Simulation summary

We ran r²SCAN on a neutral Pd vacancy defect in hexagonal SrPd₅ (No. 191) (2c site (1/3, 2/3, 0), Pd-rich conditions) and found that its defect formation energy (no ionic relaxation) is 1.01 eV and its total moment difference (final − initial) is 0.0 μ_B. When cubic SrCoZn₃ (No. 221) is calculated with r²SCAN, the intensity reflection coefficient at 450 nm is 39 %, the intensity reflection coefficient at 550 nm is 49 %, the intensity reflection coefficient at 633 nm is 55 % and the intensity reflection coefficient at 650 nm is 54 %. We ran r2SCAN+rVV10 with HSE06 band edges on C vacancy in CdC4N2H4Cl2 (C2/m) and found that its trap level Et − Ev (+2/+1) is 0.22 eV, its trap depth Ec − Et (+2/+1) is 3.63 eV, its trap level Et − Ev (+1/0) is 1.59 eV, its trap depth Ec − Et (+1/0) is 2.26 eV, its trap level Et − Ev (0/-1) is 3.30 eV and its trap depth Ec − Et (0/-1) is 0.55 eV. When Mo3Te4 (R-3) (-2% uniaxial strain along [0001]) is calculated with HSE, the elastic strain energy is 1.053 meV/atom and the uniaxial stress σ (positive in tension) is -0.635 GPa. When cubic platinum (No. 229) is calculated with GGA-PBEsol (remark: doubtful: the cell is unstable against strain in DFT), the c11 is 205.7 GPa, the c12 is 314.5 GPa and the c44 is 165.8 GPa. When rhombohedral CsCd₄As₃ (No. 166) is calculated with r2SCAN+rVV10, the intensity reflection coefficient at 450 nm is 41 %, the intensity reflection coefficient at 550 nm is 32 %, the intensity reflection coefficient at 633 nm is 33 % and the intensity reflection coefficient at 650 nm is 34 %. When orthorhombic Ca₃LaMg₂ (No. 26) is calculated with r²SCAN, the EFG Vzz (La) is 9.31 ×10²¹ V/m², the asymmetry parameter η of the La EFG tensor is 0.19, the magnitude of e²qQ/h at the La site is 46.4 MHz and the highest pure quadrupole resonance frequency of lanthanum is 9.90 MHz. We ran r²SCAN on monoclinic CuCrHfS₄ (No. 8) (temperature: 600 K) and found that its κL,a is 1.3 W/(m·K), its b-direction phonon thermal conductivity kph is 2.7 W/(m·K) and its κph ∥ c is 2.0 W/(m·K). We ran r²SCAN on Fe2RhPt4Cu (P4mm) and found that its magnitude of the Fe spin magnetic moment with spin-orbit coupling is 3.29 μ_B, its magnitude of the Rh spin magnetic moment with spin-orbit coupling is 0.94 μ_B and its net spin moment with SOC is 8.66 μB per formula unit. When the 121Sb Mössbauer parameters of orthorhombic SnSbO₄ (No. 65) is calculated with r²SCAN, the average isomer shift relative to InSb is -1.73 mm/s. When a Ni substitutional on Ga in beta-gallium oxide (No. 12) (Wyckoff position 4i (0.34, 0, 0.19)) is calculated with r2SCAN with HSE06 band edges, the trap level Et − Ev (+1/0) is 1.62 eV, the trap depth Ec − Et (+1/0) is 2.56 eV, the trap level Et − Ev (0/-1) is 2.27 eV and the trap depth Ec − Et (0/-1) is 1.91 eV. When tetragonal YPt₃Si (No. 99) is calculated with r²SCAN, the theoretical energy gap is 0.0 eV. We ran r2SCAN+rVV10 on monoclinic Rb₃PrSm₂Te₆ (No. 12) (remark: 4f levels left out) and found that its theoretical energy gap is 1.5 eV. We ran r²SCAN on tetragonal BaMn₂Bi₂ (No. 139) (under 0.5 GPa) and found that its maximum spin magnetic moment on a single atom is 4.367 μ_B. As measured, BaMn2Bi2 (I4/mmm) has an ordered moment of 3.83 μB (for Mn, at 4 K, by neutron diffraction, on a single crystal). We ran r²SCAN on NbCuSi2 (P4/nmm) and found that its intraband plasma frequency is 2.22 eV, its RMS Fermi velocity is 3.98 ×10⁵ m/s, its figure of merit ρ0λ is 45.7 ×10⁻¹⁶ Ω m², its lowest Drude plasma frequency is 2.12 eV, its Drude plasma energy (maximum over directions) is 2.42 eV and its ρλ along the most favorable axis is 41.4 ×10⁻¹⁶ Ω m². We ran r2SCAN with spin–orbit coupling on monoclinic C₂H₆Ag₂N₁₂ (No. 15) (remark: The undoped crystal's own electrons and holes change the coefficient by 10 μV/K or more up to 10¹⁸ per cm³ at 600 K and up to 10¹⁹ at 900 K, and the second set's often at heavier doping and lower temperature too. Those values hang on the gap, and on giving electrons and holes the same relaxation time. r2SCAN usually makes a gap too narrow. HSE06 gives these bands a gap of 1.70 eV) and found that its 600 K undoped thermopower along the axis of second-highest σ is 388 μV/K, its 900 K undoped thermopower along the axis of second-highest σ is 320 μV/K, its Seebeck coefficient S of the undoped material at 600 K along the principal axis of lowest conductivity is 713 μV/K and its Seebeck coefficient S of the undoped material at 900 K along the principal axis of lowest conductivity is 496 μV/K.